Comparing methods with experiment: volume

vacancy-ordered double perovskite Rb2SnCl6: measured: 28.94 Å³/atom (diffraction) | calculated: DFT-PBEsol 28.53 Å³/atom; DFT (LDA) 25.87 Å³/atom; PBEsol+SOC 28.64 Å³/atom; MS-B86bl 34.43 Å³/atom; DFT (r2SCAN) 29.1 Å³/atom; hybrid DFT (HSE06) 30.56 Å³/atom; PET-OMat-S+D3(BJ) (machine-learned potential) 29.08 Å³/atom; DFT-PBE 31.63 Å³/atom
UBN (Cmcm): measured: 11.75 Å³/atom (diffraction) | calculated: DFT-PBEsol 11.12 Å³/atom; DFT-PBE 11.58 Å³/atom; DFT (r2SCAN) 11.91 Å³/atom; PET-MAD-S 1.6 (machine-learned potential) 11.81 Å³/atom
BiP3O9 (P21/c): measured: 13.07 Å³/atom (diffraction) | calculated: DFT (r2SCAN) 13.2 Å³/atom
Na2Mg(H2P2O7)2·4H2O (P21/m): measured: 10.46 Å³/atom (diffraction) | calculated: r2SCAN+rVV10 9.99 Å³/atom
Rb3Ta(O2)4 (I-42m): measured: 16.76 Å³/atom (diffraction) | calculated: DFT-PBEsol 16.55 Å³/atom; hybrid DFT (HSE06) 17.33 Å³/atom; DFT (LDA) 15.27 Å³/atom; DFT (r2SCAN) 16.74 Å³/atom; PBEsol+U 16.43 Å³/atom; PET-MAD-S 1.6 (machine-learned potential) 16.73 Å³/atom; PET-OMAD-S (machine-learned potential) 16.52 Å³/atom; WC 16.27 Å³/atom
C10H12N2O10Zn2 (P21/c): measured: 10.22 Å³/atom (293 K, diffraction) | calculated: r2SCAN+rVV10 9.57 Å³/atom
BaHo2Te4 (Pnma): measured: 34.70 Å³/atom (diffraction) | calculated: r2SCAN+rVV10 34.82 Å³/atom
Na(C2H5O2N)(NO3) (Cc): measured: 10.01 Å³/atom (293 K, diffraction) | calculated: DFT (r2SCAN) 9.82 Å³/atom